First-principles data

Within HSE06, V2TiSi2C5 in P3m1 (+1% biaxial strain in the (0001) plane) is found to have a calculated band gap of 0.00 eV.
NaGeWO5 in C2/c was studied in HSE06, where its calculated band gap equals 0.96 eV.
Cd2Hg2ZnS5 in R3m (+0.75% biaxial strain in the (0001) plane) was studied in HSE06, where its calculated band gap equals 1.16 eV.
Within HSE06, a random substitutional alloy of As2S1.875O1.125 in P2_1/c (remark: The cell didn't keep the structure that is given, since its atoms moved up to 1.7 Å from their sites and it was strained by 7%, so its values are those of a distorted form) is found to have a calculated band gap of 3.14 eV.
TaTi3Au2 in Amm2 was studied in r2SCAN+D3(BJ)-ATM+SOC, where its calculated band gap equals 0.00 eV.
Within r2SCAN, MgIn2SeS3 in P1 (+2.4% uniaxial strain along [100]) is found to have a calculated band gap of 2.22 eV.
Within HSE06+D3(BJ), Hf2V2SSe7 in P3m1 is found to have a calculated band gap of 0.00 eV.
Within HSE06, MgNb2O4 in P6_3/mmc is found to have a calculated band gap of 2.06 eV.
Within r2SCAN+U, corrected for spin-orbit coupling, CoTa2O6 in P42/mnm is found to have a calculated band gap of 3.13 eV. Measurements on CoTa2O6 (P42/mnm) find a band gap of 3.22 eV (trirutile, powder, UV-Vis diffuse reflectance).
Li5HF4 in R-3m was studied in SG4, where its calculated band gap equals 5.03 eV.
β-magnesium molybdate in C2/m was studied in PBEsol, where its calculated band gap equals 3.68 eV. In the lab, it shows a band gap of 4.97 eV (single crystal, optical absorption edge).
Ca2CoPt3 in C2/m was studied in r2SCAN, where its calculated band gap equals 0.00 eV.
Ag3BrCl3 in P2_1/m was studied in HSE06, where its calculated band gap equals 0.00 eV.
RhPt4In in C2/m was studied in HSE06, where its calculated band gap equals 0.00 eV.
Within r2SCAN, Zr3Fe2Pd2As4 in Pm is found to have a calculated band gap of 0.00 eV.
Within DD-RSH-CAM with spin-orbit coupling, Mg4Te3Se in P-4m2 is found to have a calculated band gap of 3.48 eV.
La2Pd3Ge3 in Pmmn was studied in HSE06, where its calculated band gap equals 0.00 eV.
Pb2MnSnCl8 in P2/m was studied in HSE06, where its calculated band gap equals 3.68 eV.
CsYCdSe3 in Cmcm (on the r2SCAN+rVV10 structure) was studied in r2SCAN0, where its calculated band gap equals 4.11 eV. Experimentally, it has an optical gap of 2.54 eV (for light along the 11.1 Å axis, at an unstated temperature, by optical absorption, on a single crystal).
Within HSE06, AcAlIO6 in P312 is found to have a calculated band gap of 0.47 eV.
Within HISS, CaFeOS in P2_1 (-2.4% biaxial strain in the (100) plane) is found to have a calculated band gap of 4.13 eV. In the lab, unstrained CaFeOS (polar hexagonal layered, CaZnOS type, P63mc) shows a band gap of 1.43 eV (powder, diffuse reflectance UV-visible spectroscopy).
Within HSE06, TlBSe3 in Cc is found to have a calculated band gap of 1.56 eV.
Within r2SCAN+rVV10, C9H11ClN2O in P-1 is found to have a calculated band gap of 2.97 eV.
Within HSE06, ScSbS3 in Pnma is found to have a calculated band gap of 2.20 eV.
Within HSE06, WAs in Pnma (+1% biaxial strain in the (001) plane) is found to have a calculated band gap of 0.00 eV.
Within HSE06, CsNaIn2Bi2 in P-3m1 is found to have a calculated band gap of 0.00 eV.
Within HSE06, Tl3Bi2PuSe6 in C2/m is found to have a calculated band gap of 1.19 eV.
Within HSE06, post-perovskite Mn2O3 in Cmcm is found to have a calculated band gap of 1.14 eV. Experiment gives Mn2O3 (ζ, perovskite, P-1) a band gap of 0.45 eV (direct).
Cs2LaNpS4 in P-3m1 was studied in HSE06, where its calculated band gap equals 1.44 eV.
ZrTaC in P2_1/m was studied in HSE06, where its calculated band gap equals 0.00 eV.
BaAu2Ge2 in P4/nmm was studied in r2SCAN, where its calculated band gap equals 0.00 eV.
Within r2SCANh, Ag2HfSO6 in Fm-3m (at 10 GPa) is found to have a calculated band gap of 3.79 eV.